Simulation summary

RbKMnO<sub>4</sub> [No. 62]
functional: HSE06
calculated minimum vertical gap between the valence and conduction bands: 1.86 eV

Pb<sub>2</sub>(CO<sub>3</sub>)Cl<sub>2</sub> [No. 127]
functional: HSE06
calculated minimum vertical gap between the valence and conduction bands: 4.33 eV
calculated E<sub>g</sub>^SOC: 3.82 eV
calculated smallest direct gap including spin–orbit coupling (SOC): 3.83 eV

ordered Ba<sub>0.5</sub>Sr<sub>0.5</sub>O<sub>2</sub> [No. 12]
functional: GW (G0W0 from r2SCAN)
calculated minimum vertical gap between the valence and conduction bands: 5.78 eV
QP weight at the VBM: 0.77
quasiparticle weight at the conduction band minimum: 0.85
calculated E<sub>g</sub>^SOC: 5.78 eV
calculated smallest direct gap including spin–orbit coupling (SOC): 5.78 eV

KSr<sub>2</sub>InBr<sub>6</sub> [No. 146]
functional: HSE06
calculated minimum vertical gap between the valence and conduction bands: 4.27 eV
calculated E<sub>g</sub>^SOC: 4.24 eV

BiNpO4 [P4/mmm]
functional: r2SCAN
calculated minimum vertical gap between the valence and conduction bands: 0.40 eV
calculated E<sub>g</sub>^SOC: 0.00 eV

CdPuO<sub>4</sub>(OH)<sub>2</sub> [No. 1]
functional: HSE06
calculated minimum vertical gap between the valence and conduction bands: 2.54 eV
calculated E<sub>g</sub>^SOC: 2.15 eV
calculated smallest direct gap including spin–orbit coupling (SOC): 2.17 eV

CsTl2PBr6 [R3m]
functional: HSE06
calculated minimum vertical gap between the valence and conduction bands: 3.15 eV
calculated E<sub>g</sub>^SOC: 2.73 eV
calculated smallest direct gap including spin–orbit coupling (SOC): 2.91 eV

La6PoO12 [R-3]
functional: HSE06
calculated minimum vertical gap between the valence and conduction bands: 2.79 eV

ordered Ba<sub>0.75</sub>Sr<sub>0.25</sub>Cl<sub>2</sub> [No. 139]
functional: HSE06
calculated minimum vertical gap between the valence and conduction bands: 6.61 eV
calculated E<sub>g</sub>^SOC: 6.62 eV

Se [No. 19]
functional: HSE06
calculated minimum vertical gap between the valence and conduction bands: 2.34 eV
calculated E<sub>g</sub>^SOC: 2.22 eV
measured: Se (P3221): smallest direct gap = 1.95 eV (at an unstated temperature); Se (gray, helical chains, P3121): band gap = 1.84 eV

La<sub>2</sub>MgO<sub>2</sub>Se<sub>2</sub> [No. 115]
functional: r2SCAN
calculated minimum vertical gap between the valence and conduction bands: 3.20 eV

Bi<sub>2</sub>ScS<sub>4</sub>Br [No. 12]
functional: HSE06
calculated minimum vertical gap between the valence and conduction bands: 2.63 eV
calculated E<sub>g</sub>^SOC: 1.98 eV
calculated smallest direct gap including spin–orbit coupling (SOC): 2.02 eV

Li<sub>2</sub>YbPuF<sub>8</sub> [No. 82]
functional: HSE06
calculated minimum vertical gap between the valence and conduction bands: 1.36 eV

Cs<sub>2</sub>Li<sub>2</sub>GeO<sub>4</sub> [No. 2]
functional: HSE06
calculated minimum vertical gap between the valence and conduction bands: 5.42 eV
calculated E<sub>g</sub>^SOC: 5.32 eV

Rb3AuPb4 [Pmmn]
functional: HSE06
calculated minimum vertical gap between the valence and conduction bands: 0.88 eV

AlVO<sub>4</sub> [No. 2]
functional: r2SCAN+U
calculated minimum vertical gap between the valence and conduction bands: 3.54 eV

CrH3 [R-3c]
functional: HSE06
calculated minimum vertical gap between the valence and conduction bands: 2.87 eV

Sr2V2O7 [C2/m]
functional: HSE06
calculated minimum vertical gap between the valence and conduction bands: 5.08 eV
calculated E<sub>g</sub>^SOC: 4.90 eV
measured: Sr2V2O7 (P-1): band gap = 2.97 eV (powder, UV-visible absorption edge)

C<sub>12</sub>H<sub>9</sub>Cl<sub>3</sub>INO [No. 2]
functional: HSE06
calculated minimum vertical gap between the valence and conduction bands: 4.18 eV
calculated E<sub>g</sub>^SOC: 4.11 eV
calculated smallest direct gap including spin–orbit coupling (SOC): 4.15 eV

AgTiNS [No. 31]
functional: HSE06
calculated minimum vertical gap between the valence and conduction bands: 1.31 eV
calculated E<sub>g</sub>^SOC: 1.31 eV

Tl<sub>2</sub>SnS<sub>3</sub> [No. 12]
functional: HSE06
calculated minimum vertical gap between the valence and conduction bands: 1.48 eV
calculated E<sub>g</sub>^SOC: 1.16 eV
calculated smallest direct gap including spin–orbit coupling (SOC): 1.45 eV
measured: band gap = 1.44 eV (monoclinic)

Sr<sub>3</sub>AcSb<sub>2</sub>N [No. 71]
functional: r2SCAN+rVV10
calculated minimum vertical gap between the valence and conduction bands: 0.53 eV
calculated E<sub>g</sub>^SOC: 0.51 eV

SrY2Se4 [Cmcm]
functional: HSE06
calculated minimum vertical gap between the valence and conduction bands: 2.17 eV
calculated E<sub>g</sub>^SOC: 1.69 eV

Rb3Li2NpCl9 [P-3m1]
functional: HSE06
calculated minimum vertical gap between the valence and conduction bands: 3.08 eV